Calculated properties

Compound  Space group  Method  Estimated Ce³⁺ Stokes shift [eV]  Predicted full width at half maximum of each of the two Ce³⁺ emission sub-bands at 300 K [meV]
rhombohedral alite (Ca3SiO5)  -  an estimate of Ce³⁺'s light (r²SCAN+U ΔSCF and a learned potential's force constants)  0.48  278
GdSiO3  No. 14  an estimate of Ce³⁺'s light (PBEsol ΔSCF and a learned potential's force constants)  0.27  225
Ba2LuSi2O2Se4F3  No. 123  an estimate of Ce³⁺'s light (PBEsol ΔSCF and a learned potential's force constants)  0.25  194